When monoclinic auric chloride (AuCl3) (space group #14) is calculated with r2SCAN-L, the volume is 28 Å³ per atom. When it is measured, the volume is 26.81 Å³/atom (diffraction).